First-principles data

Calculations on v_O in orthorhombic ordered W₀.₅Mo₀.₅O₃ (Amm2) (Wyckoff position 4e (0.5, 0.24, 0.34), at the chemical potential limit most favorable to the defect) with r2SCAN with HSE06 band edges (remark: further charges may be stable) yield a formation energy with Fermi level at valence band top (charge +2) of -3.28 eV. In experiments on LuVO4 (I41/amd) at ambient pressure, the band gap is 3.87 eV (luminescence excitation spectra). Calculations on zircon-type LuVO4 (I41/amd) (at 6 GPa) with MS-PBEl yield a theoretical band gap of 3.2 eV. Calculations on rhombohedral Mn₃TiSe₆ (R3) with DFT-r2SCAN yield a states at the Fermi level per eV per atom of its element (Mn 3d) of 0.22, a states at the Fermi level per eV per atom of its element (Ti 3d) of 0.57 and a states at the Fermi level per eV per atom of its element (Se 4p) of 0.36. With r2SCAN+rVV10, we obtain for triclinic Rb₂PbO₂ (P1̄) a bulk modulus of 24 GPa. Calculations on orthorhombic MoFe₆Al₅ (Immm) with DFT-r2SCAN yield an electrons per atom (filled shells, Mo 4d) of 5.4, a band centre from the Fermi level (filled shells, Mo 4d) of -2.92 eV, an electrons per atom (filled shells, Fe 3d) of 6.9, a band centre from the Fermi level (filled shells, Fe 3d) of -2.41 eV, an electrons per atom (filled shells, Al 3p) of 2.4 and a band centre from the Fermi level (filled shells, Al 3p) of -3.97 eV. Calculations on Mg3Zn2 (P42/mnm) with DFT-r2SCAN yield a mean interband ε2 from 800 to 2500 nm of 68. Calculations on rhombohedral GeSb₂Te₄ (GST124) (R3m) with r2SCAN+rVV10 yield a mean Bader basin volume (Ge) of 21.5 Å³, a mean Bader basin volume (Sb) of 25.5 Å³ and a mean Bader basin volume (Te) of 36.9 Å³. Calculations on cubic Y₂CuTe₄ (Fd3̄m) with r2SCAN+rVV10 yield a nearest neighbours (Cu–Te) of 2.58 Å and a nearest neighbours (Y–Te) of 3.06 Å. With BEEF-vdW, we obtain for a (100)-oriented tetragonal ThCuPO surface (P4/nmm) (7.7 Å slab) (remark: doubtful: it includes the strain energy of another functional's geometry) a surface energy of 1.4 J/m². Calculations on tetragonal VGe₂ (vanadium digermanide) (I4/mmm) with DFT-r2SCAN yield a lowest optical phonon at the zone centre (negative if imaginary) of 166.3 cm⁻¹. With DFT (LDA), we obtain for orthorhombic LiNi₂AsP (Cmcm) a theoretical band gap of 0.0 eV. With DFT-HSE06, we obtain for orthorhombic ordered SrHf₀.₅Zr₀.₅F₆ (C222) a formation energy of -4.1 eV per atom. With DFT-r2SCAN, we obtain for trigonal ordered Hf₁.₅Zr₀.₅Al (P3̄m1) a density of states within about 0.4 eV of the Fermi level of 0.806 states/eV per atom, a shear modulus (Hill average) of 64.99 GPa, a Young's modulus (Hill average) of 164.1 GPa, an energy of mixing from Zr2Al and Hf2Al in the P63/mmc structure of 4.200 meV/atom, a Poisson's ratio (Hill average) of 0.263 and a longitudinal speed of sound in a polycrystal of 4.622 km/s. With r2SCAN+U, we obtain for rhombohedral FeAl(BO₃)₂ (R3̄) an electron mass (in the ab plane) of 22 m_e. With DFT-r2SCAN, we obtain for MgNi2Zn (P4/mmm) a formation energy of -0.2 eV per atom. Calculations on hexagonal Zr₃RhPd₂Zn₃ (P6̄2m) with DFT-r2SCAN yield a colour CIELAB (L*) of 78, a colour CIELAB (a*) of -1, a colour CIELAB (b*) of -1 and a colour CIELAB (C*) of 2. Calculations on Cu2InBS4 (I-4) with DFT-r2SCAN yield a bulk modulus of 92 GPa. With r2SCAN+U, we obtain for triclinic Mn₃TeO₈ (P1) a theoretical band gap of 0.9 eV. With r2SCAN+rVV10, we obtain for C12H22N10O8 (P-1) a formation energy of -0.2 eV per atom. Calculations on Ca2CoTaO6 (P21/m) with r2SCAN+U yield an energy above hull of 37 meV/atom, a density of 5.95 g/cm³ and a formation energy with spin-orbit coupling of -2.848 eV/atom. Calculations on cubic Ca₃Ir₄Ge₄ (I4̄3m) with DFT-r2SCAN yield a mean on site force constant (Ca) of 61 N/m, a mean on site force constant (Ir) of 212 N/m and a mean on site force constant (Ge) of 187 N/m. Calculations on triclinic C₁₃H₁₃Cl₂CuN₃OS (P1̄) with r2SCAN+rVV10 yield a mean Bader basin volume (N) of 12.7 Å³, a mean Bader basin volume (H) of 5.7 Å³, a mean Bader basin volume (Cu) of 11.5 Å³, a mean Bader basin volume (C) of 9.7 Å³, a mean Bader basin volume (O) of 14.0 Å³ and a mean Bader basin volume (S) of 26.8 Å³. Calculations on NaCaCoH6 (F-43m) with G0W0+BSE yield a refractive index at 589 nm with excitons of 1.976. Calculations on monoclinic ordered La₂BiSb₀.₅As₀.₅ (P2/m) with r2SCAN+rVV10 yield a plasma frequency of 0.95 eV, a rms Fermi velocity of 3.82 ×10⁵ m/s, a resistivity times mean free path of 222 ×10⁻¹⁶ Ω m², a lowest plasma frequency of 0.90 eV, a highest plasma frequency of 1.03 eV and a resistivity times mean free path along best axis of 194 ×10⁻¹⁶ Ω m².